Computed values

Q: What does DFT (r2SCAN) give for trigonal Ba-Sn-Bi compound Ba3Sn8Bi [P3m1]?
A: The distance to the convex hull is 141 meV atom⁻¹, the cohesive energy (E_coh) is 3.27 eV per atom, the N(EF) is 0.70 per eV per atom, the band-structure Sommerfeld coefficient γ_band is 19.7 mJ/(mol K²), the D_calc is 6.61 g/cm³ and the energy of formation including the spin-orbit interaction is -0.401 eV per atom.

Task: estimate the r2SCAN+U result for rhombohedral Tl2MgCr3F12 (thallium magnesium chromium fluoride) [R-3m].
Answer: distance to the convex hull 9 meV atom⁻¹, N(EF) 0.24 per eV per atom, band-structure Sommerfeld coefficient γ_band 10.3 mJ/(mol K²), D_calc 4.88 g/cm³ and energy of formation including the spin-orbit interaction -2.878 eV per atom

Task: estimate the DFT (r2SCAN) result for hexagonal Zr-Ni-Pt-Al compound Zr3NiPt2Al3 [P-62m].
Answer: distance to the convex hull 0.0 meV atom⁻¹, cohesive energy (E_coh) 5.86 eV per atom, N(EF) 0.24 per eV per atom, band-structure Sommerfeld coefficient γ_band 4.95 mJ/(mol K²), D_calc 8.65 g/cm³ and energy of formation including the spin-orbit interaction -0.987 eV per atom

Task: estimate the DFT (r2SCAN) result for 2H-GeSi.
Answer: CV at 50 K 8.6 J/(mol K), CV at 100 K 20.8 J/(mol K), CV at 200 K 36.4 J/(mol K), CV at 298 K 42.8 J/(mol K), CV at 600 K 48.0 J/(mol K) and CV at 1000 K 49.2 J/(mol K)

Task: estimate the PET-OMat, harmonic, on a structure that the potential relaxed and DFT didn't result for monoclinic La6VN (lanthanum vanadium nitride) [P2_1/m].
Answer: ω_upper/ω_lower of the lowest phonon gap (MLIP, 1 if none) 1.02, ZPE (MLIP) 26.3 meV atom⁻¹ and vibrational contribution to the entropy at T = 298 K (ML potential) 368.0 J/(mol K)

Task: estimate the DFT (r2SCAN) result for orthorhombic Ti-Nb-Sn compound Ti2NbSn [Cmcm].
Answer: distance to the convex hull 0.0 meV atom⁻¹, cohesive energy (E_coh) 5.12 eV per atom, N(EF) 0.87 per eV per atom, band-structure Sommerfeld coefficient γ_band 8.24 mJ/(mol K²), D_calc 7.09 g/cm³ and energy of formation including the spin-orbit interaction -0.358 eV per atom

Task: estimate the DFT (r2SCAN) result for orthorhombic Ca3Au7Sn2Ge2 (calcium gold tin germanide) [Imm2].
Answer: distance to the convex hull 11 meV atom⁻¹, cohesive energy (E_coh) 3.72 eV per atom, N(EF) 0.34 per eV per atom, band-structure Sommerfeld coefficient γ_band 11.3 mJ/(mol K²), D_calc 10.57 g/cm³ and energy of formation including the spin-orbit interaction -0.555 eV per atom

Q: What does harmonic phonons (r2SCAN+U, with PBEsol+U's Born charges) give for Cs4AgNi2AuO8 [Cm]?
A: The ω_upper/ω_lower of the lowest-lying phonon gap (r2SCAN+U, 1 if none) is 1.09, the vibrational zero-point energy at the r2SCAN+U level is 52.0 meV atom⁻¹, the r2SCAN+U vibrational entropy S_vib at 298 K is 496 J/(mol K) and the harmonic lattice specific heat at T = 298 K at the r²SCAN+U level is 326 J/(mol K).

Q: What does PBEsol+DMFT give for trigonal NiSe2 (nickel selenide) [P-3m1]?
A: The electronic specific heat coefficient Cel/T is 3.435 mJ/(mol K²).
Experimentally, NiSe2 (Pa-3) has a Sommerfeld coefficient of 8.49 mJ/(mol K²) (by heat capacity).

Task: estimate the r2SCAN, harmonic result for tetragonal CuMg3O4 (copper magnesium oxide) [I4/mcm].
Answer: first phonon band gap edge ratio from r2SCAN (upper/lower, 1 when there is no gap) 1, phonon zero-point energy computed with the r2SCAN functional 68.3 meV atom⁻¹ and vibrational contribution to the entropy at 298 K using the r²SCAN functional 124.8 J/(mol K)

Task: estimate the DFT (r2SCAN) result for hexagonal NbSi2.
Answer: superconducting gap parameter Δ 0.034 meV, London penetration depth λL 66 nm, coherence length 2100 nm, phonon-enhanced Sommerfeld coefficient 3.1 mJ/(K² mol of formula units), density of states at the Fermi level for both spins 0.33 per eV per atom and Drude plasma energy 3.5 eV
As measured, it has a Sommerfeld coefficient of 3.45 mJ/(mol K²) (low-temperature specific heat) and a plasma energy of 2.3 eV (Drude fit to optical constants).

Q: What does DFT (r2SCAN) give for cubic Ho-Zn compound Ho6Zn23 [Fm-3m]?
A: The distance to the convex hull is 17 meV atom⁻¹, the N(EF) is 0.30 per eV per atom, the band-structure Sommerfeld coefficient γ_band is 20.6 mJ/(mol K²) and the D_calc is 8.48 g/cm³.

Q: What does PBEsol+DMFT give for the (10-10) face of hexagonal Rh-Ni compound RhNi3 [P6_3/mmc] (slab thickness = 8.8 Å)?
A: The electronic specific heat coefficient Cel/T is 51.80 mJ/(mol K²).

Task: estimate the DFT (r2SCAN) result for hexagonal Nb4SiC3 [P6_3/mmc].
Answer: distance to the convex hull 57 meV atom⁻¹, cohesive energy (E_coh) 7.27 eV per atom, N(EF) 0.45 per eV per atom, band-structure Sommerfeld coefficient γ_band 8.48 mJ/(mol K²) and D_calc 7.19 g/cm³

Task: estimate the DFT (r2SCAN) result for tetragonal Ce-Pt-Pb compound Ce2Pt2Pb [P4/mbm].
Answer: distance to the convex hull 0.0 meV atom⁻¹, cohesive energy (E_coh) 5.52 eV per atom, N(EF) 0.94 per eV per atom, band-structure Sommerfeld coefficient γ_band 11.10 mJ/(mol K²), D_calc 12.1 g/cm³ and energy of formation including the spin-orbit interaction -1.063 eV per atom

Task: estimate the PBEsol+DMFT result for monoclinic Co-Cu-Al compound Co3CuAl4 [P2/m] (uniaxially strained by +3.6% along [001], zero transverse strain).
Answer: electronic specific heat coefficient Cel/T 15.096 mJ/(mol K²)